HSE06 hybrid DFT gives Lu(SeO3)F in P21/m a theoretical energy band gap of 5.29 eV.
DFT (PBE) gives NaO₂ (sodium superoxide) in P2₁/c a mass per unit volume of 2.16 g/cm³, an E_compound − E_competing phases of 13 meV per atom, an E_coh of 3.22 eV/atom and an electronic density of states at the Fermi level N(EF) of 0.64 per eV per atom. Experimentally, NaO2 (cubic, Fm-3m) has a density of 2.2 g/cm³ (298 K).
PET-OMAD-S (machine-learned potential) predicts that Al₃BN₄ in P-43m has a bulk elastic modulus of 223 GPa.
DD-r2SCANH with spin-orbit coupling gives TlAlMo₂O₈ (thallium aluminum molybdate) in P-3m1 a theoretical energy band gap of 6.30 eV.
DFT (PBEsol) gives hexagonal close-packed yttrium (under 2 GPa) an elastic stiffness constant C13 of 29.94 GPa, an elastic stiffness constant C33 of 92.57 GPa, an elastic stiffness constant C44 of 25.97 GPa, a Hill-averaged Poisson ratio of 0.261, a polycrystalline longitudinal elastic wave velocity vl of 4.101 km/s and a transverse acoustic velocity vT in polycrystalline form of 2.331 km/s. When Y (P63/mmc) at ambient pressure is measured, the C33 is 76.9 GPa (295 K, measured values compiled by Hearmon), the C44 is 24.3 GPa (single crystal), the Poisson's ratio is 0.243 (298 K), the longitudinal speed of sound is 4.1 km/s (293 K) and the transverse speed of sound is 2.4 km/s. When Y (hcp, P63/mmc) at ambient pressure is measured, the C13 is 21 GPa (single crystal, 350 K).
DFT (PBE) predicts that ScSBr in Pmmn has a formation energy per atom of -1.87 eV/atom.
optB88-vdW gives a two-dimensional (2D) nanosheet of HfPtS₂Se₂ in Pm (1-layer-thick film) a cleavage energy of 0.44 J m⁻².
r2SCAN+rVV10 predicts that GaGeSe in P63mc has an electron density-of-states effective mass of 0.10 m0, a m*e along the lightest axis of 0.09 m0, an electron effective mass in the heaviest direction of 0.12 m0, a vertical energy gap from the conduction band edge to the next band up of 0.69 eV, a hole density-of-states effective mass of 0.50 m0 and a lowest hole effective mass in any crystal direction of 0.10 m0.
r2SCAN+rVV10 gives AcCBr in C2/m a minimum principal-axis plasma energy ħω_p,min of 0.12 eV, a flat-surface absorptance averaged over the solar spectrum of 57 %, a Q_LSP (−ε′/ε″) at 633 nm of 0.00, a reflectivity R(λ = 633 nm) of 34 %, a visible light transmittance of a film 10 nm thick of 80 % and a polarization contrast in reflectance at 633 nm of 62 points.
r2SCAN+U gives MnFeO2(OH)2 in P21 a mean atomic volume of 8.4 Å3/atom.
r2SCAN meta-GGA predicts that CrSeI in F-43m has a mean atomic volume of 27.8 Å3/atom.
r2SCAN meta-GGA gives KTlO₂ in R-3m (remark: doubtful: it includes the strain energy of another functional's geometry) a formation energy per atom of -1.20 eV/atom.
DFT-LDA predicts that CdBeSSe in P3m1 has a lowest optical phonon frequency at Γ (imaginary shown as negative) of 64.31 cm-1.
DFT (PBE) gives Sr₂SiS₄ in Ama2 a mass per unit volume of 3.05 g/cm³, an E_compound − E_competing phases of 14 meV per atom and an E_coh of 4.44 eV/atom. Experiment gives Sr2SiS4 (monoclinic, P21/m) a density of 3.23 g/cm³ (X-ray density).
DFT-LDA gives wurtzite BP in P63mc an average electron effective mass of 0.34 m0. Experiment gives BP (zincblende, F-43m) an electron mass of 0.67 m_e (300 K).
DFT-LDA predicts that a fcc iridium(001) slab (thickness t = 9.6 Å) has a N(E) within ~0.2 eV of EF of 1.032 states/eV per atom.
r2SCAN meta-GGA gives CaBeAs₂ in P2₁/m a theoretical energy band gap of 0.00 eV.
r2SCAN+rVV10, with polar phonons by Feynman's polaron gives Hg₂GeSe₄ in I-4 a Fröhlich polaron mass for electrons of 0.097 m0.
DFT (PBE) predicts that FeF4 in Im-3 has a mass per unit volume of 2.73 g/cm³ and an E_coh of 3.83 eV/atom.
r2SCAN meta-GGA predicts that AlBPSb in P3m1 (+2.4% uniaxial strain along [0001], other dimensions held) has a strain-induced change in total energy of 7.759 meV per atom and an axial stress under uniaxial loading (tensile positive) of 5.197 GPa.
DFT (PBEsol) predicts that VNbCB in P3m1 has a bulk elastic modulus of 279 GPa.
SCAN predicts that ScGaAlN₃ in I4mm has a theoretical energy band gap of 1.22 eV.
r2SCAN meta-GGA predicts that Mn₄CuSn₂Sb₂ in P-6m2 has a mass per unit volume of 7.13 g/cm³, an E_compound − E_competing phases of 56 meV per atom, an E_coh of 3.25 eV/atom and an electronic density of states at the Fermi level N(EF) of 0.27 per eV per atom.
PET-OMat-S (machine-learned potential) predicts that Li2PtCl6 in Fm-3m has a lowest optical phonon frequency at Γ (imaginary shown as negative) of -188.5 cm-1.
r2SCAN+rVV10 predicts that Y₂O₂ICl in P4mm has a net magnetization of 0.00 μB per atom.
r2SCAN meta-GGA gives Ti₄TaN₅ in P-6m2 a bulk elastic modulus of 307 GPa.
r2SCAN meta-GGA predicts that NaPbVO4 in P-1 has a net magnetization of 0.00 μB per atom.
r2SCAN+rVV10 predicts that VCl₂·H₂O in Cmcm has a formation energy per atom of -1.40 eV/atom.
DFT (PBE) gives Th₃Ga₂ in P4/mbm a mean atomic volume of 27.1 Å3/atom. Measurements on it find a volume of 27.03 Å³/atom (diffraction).
r2SCAN meta-GGA predicts that Zr₃Nb₂Sn₃B in P6₃/mcm has a mean atomic volume of 19.1 Å3/atom.
r2SCAN meta-GGA gives BeSi₂N₂Br₄ in P2₁ a formation energy per atom of -1.11 eV/atom.
WC gives 2H-CuGaO2 in P63/mmc a theoretical lowest direct bandgap of 1.841 eV. In experiments on CuGaO2 (Pna21), the band gap is 1.47 eV (powder, diffuse reflectance absorption edge).